ilmenite-type zinc tin trioxide was studied in r²SCANh, where its calculated widest gap near the Fermi level equals 3.211 eV and its calculated gap between filled and empty levels equals 3.211 eV. In the lab, it shows an optical gap of 3.7 eV (at an unstated temperature, by optical absorption).
Within HSE12, CdMgSSe (No. 156) is found to have a calculated widest gap near the Fermi level of 2.544 eV and a calculated gap between filled and empty levels of 2.544 eV.
Within LDA, the Ga_In defect (site 1 of 2) in Al2In3P5 (No. 5) (16.7% Ga-doped) is found to have a calculated widest gap near the Fermi level of 1.472 eV and a calculated gap between filled and empty levels of 1.472 eV. Experimentally, Al2In3P5 (alloy, P63mc) has a band gap of 2.23 eV (nanostructure, 300 K, photoluminescence).
Within r²SCAN+D3(BJ)-ATM, the Bi_Te defect (4-fold site) in InK6Te4Cl (No. 186) (substituted fraction x = 1/16) is found to have a calculated widest gap near the Fermi level of 1.666 eV and a calculated gap between filled and empty levels of 0.000 eV.
Within r²SCAN0, the Pb_Ti defect in α2-trititanium aluminide (substituted fraction x = 1/18) (remark: doubtful) is found to have a calculated widest gap near the Fermi level of 0.745 eV and a calculated gap between filled and empty levels of 0.745 eV. Experimentally, undoped Ti3Al (P63/mmc) has a band gap of 0 eV (metallic, no gap).
Within DSH, Tl2ScRbI6 (No. 146) is found to have a calculated widest gap near the Fermi level of 4.469 eV and a calculated gap between filled and empty levels of 4.469 eV.
Within MGGAC, As substituting for Sb in InAlPSb (P2221) (6.25% As) is found to have a calculated widest gap near the Fermi level of 1.211 eV and a calculated gap between filled and empty levels of 1.211 eV.
Within HSE06+D3(BJ), HfBr2I2 (No. 13) is found to have a calculated widest gap near the Fermi level of 3.275 eV and a calculated gap between filled and empty levels of 3.275 eV.
Within r2SCAN, the Ge_N defect (site 5 of 6) in barium diazide (No. 11) (substituted fraction x = 1/48) (remark: doubtful: this method may have relaxed the cell to another structure than the given one) is found to have a calculated widest gap near the Fermi level of 2.700 eV and a calculated gap between filled and empty levels of 0.900 eV.
Within PBEsol+D3, Sr2AlBiO6 (P21/c) is found to have a calculated widest gap near the Fermi level of 2.805 eV and a calculated gap between filled and empty levels of 1.119 eV.
Ta substituting for V in YVO4 (I41/amd) (25% Ta) was studied in HSE06, where its calculated widest gap near the Fermi level equals 4.823 eV and its calculated gap between filled and empty levels equals 4.823 eV. Experiment gives undoped YVO4 (I41/amd) a band gap of 3.8 eV.
Within B1WC, MnMgC2O6 (No. 148) is found to have a calculated widest gap near the Fermi level of 4.843 eV, a calculated gap between filled and empty levels of 4.843 eV and a largest spin moment on one atom of 4.589 μB.
Ru substituting for Fe (site 1 of 3) in Fe4OF7 (Imm2) (1 in 12) was studied in r²SCANh (remark: doubtful), where its calculated widest gap near the Fermi level equals 0.833 eV and its calculated gap between filled and empty levels equals 0.000 eV.
Within TM, In5AlAs6 (R3) is found to have a calculated widest gap near the Fermi level of 0.336 eV and a calculated gap between filled and empty levels of 0.336 eV.
Within SG4, the Si_Ga defect (site 6 of 6) in AlGa6P2As5 (No. 8) (substituted fraction x = 1/12) is found to have a calculated widest gap near the Fermi level of 0.846 eV and a calculated gap between filled and empty levels of 0.000 eV.
The Zn_Al defect (site 1 of 2) in AlIn3As4 (No. 6) (substituted fraction x = 1/4) was studied in r2SCAN, where its calculated widest gap near the Fermi level equals 0.553 eV and its calculated gap between filled and empty levels equals 0.000 eV.
The Mn_Sn defect in 4H-stannic sulfide (No. 186) (substituted fraction x = 1/18) was studied in HISS, where its calculated widest gap near the Fermi level equals 1.917 eV, its calculated gap between filled and empty levels equals 1.917 eV, its net spin moment of the cell equals 3 μB and its largest spin moment on one atom equals 3.691 μB. When undoped SnS2 (4-layer polytype, P63mc) is measured, the band gap is 2.22 eV (optical absorption).
Within MN15, the neutral Vac_O defect (site 1 of 4) in ZnMg7O8 (No. 123) (32-site supercell) is found to have a calculated widest gap near the Fermi level of 4.699 eV and a calculated gap between filled and empty levels of 4.699 eV.
Within HSE06, MoRaF6 (No. 166) (remark: doubtful: the cells may differ in a second way, such as a distortion that only some of them made, so their differences needn't come from the stated change) is found to have a calculated widest gap near the Fermi level of 3.587 eV and a calculated gap between filled and empty levels of 2.171 eV.
Co substituting for Ge in Zr3GeO8 (I-42m) (1 in 4) was studied in PBEsol (remark: doubtful), where its calculated widest gap near the Fermi level equals 1.740 eV.
Within revPBE0, the Se_S defect (5-fold site) in MnSbS2Cl (No. 62) (substituted fraction x = 1/16) (remark: not the ground state) is found to have a calculated widest gap near the Fermi level of 2.847 eV, a calculated gap between filled and empty levels of 2.847 eV, a net spin moment of the cell of 40 μB and a largest spin moment on one atom of 4.595 μB.
Within HSE06, the O_F defect (site 1 of 2) in CdBa2Se2F2 (No. 115) (substituted fraction x = 1/8) is found to have a calculated widest gap near the Fermi level of 2.846 eV and a calculated gap between filled and empty levels of 0.000 eV.